DFT results

Compound & Space group & Method & Result & lab value \\
\hline
diamond-cubic Ge & - & PET-OMAD-S (machine-learned potential) & average linear CTE at 300 K 5.951 10⁻⁶/K; average Grüneisen parameter at 300 K 0.669; Cp (300 K) 23.26 J/(mol K); absolute entropy at 298.15 K 32.88 J/(mol K) & linear thermal expansion coefficient 5.7 10⁻⁶/K (300 K), Grüneisen parameter 0.7 (single crystal, from expansion and compressibility), heat capacity 22.5 J/(mol K) (diamond, 273 to 373 K), standard entropy 31.1 J/(mol K) (298.15 K, evaluated compilation) \\
Tm$_2$Cd$_4$Zn$_3$ & C2/m, monoclinic & a learned potential, quasi-harmonic to first order, at constant pressure, on a structure that the potential relaxed and DFT didn't & heat capacity at constant pressure at 300 K by a learned potential 226.8 J/(mol K) & - \\
Nd$_2$SbTe$_3$ & P-4m2, tetragonal & r²SCAN+rVV10, harmonic & r2SCAN ratio of the top to the bottom of the first phonon gap (1 if gapless) 1; r2SCAN-calculated energy of zero-point motion 19.2 meV per atom; S$_{vib}$(298 K, r2SCAN) 262.2 J/(mol K) & - \\
Mn2BiSb & P-6m2 & a learned potential, harmonic, at constant volume, on a structure that the potential relaxed and DFT didn't & constant-volume heat capacity C$_V$ at 298 K (MLIP, harmonic approximation) 96.4 J/(mol K) & - \\